Si:Be (N_Be = 10^20.62 cm⁻³, T_growth = 900 °C) by r²SCAN (remark: in holes, at the solubility limit) → log10 doping limit (cm⁻³) 15.83
LaAcO2Te in P4/mmm, temperature: 300 by DFT-r2SCAN → relative weight of four-phonon processes in the scattering of heat-conducting phonons at room temperature (r2SCAN Boltzmann transport) 11 %, Λ at κ_cum/κ_L = 0.5 (r2SCAN phonon BTE, 300 K) 23.0 nm
Eu2ZrNb2O10 in C2/c by DFT-r2SCAN → density ρ 6.56 g/cm³, E_compound − E_competing phases 18 meV atom⁻¹, E_coh 6.68 eV/atom
rhombohedral Sb in R-3m, -2% biaxial strain in the (0001) plane by vdW-DF-cx → cell volume per atom 30.6 Å³/atom; vs experiment: unstrained Sb (R-3m): volume = 30.21 Å³/atom (299 K, diffraction)